GGA-PBEsol run on Nd2Zr2O7 (space group Fd-3m) finished: vL = 6.79 km/s, vT = 3.78 km/s, θ_Debye = 523 K [experiment: Debye temperature = 514 K (pyrochlore, powder, calorimetric, heat capacity)]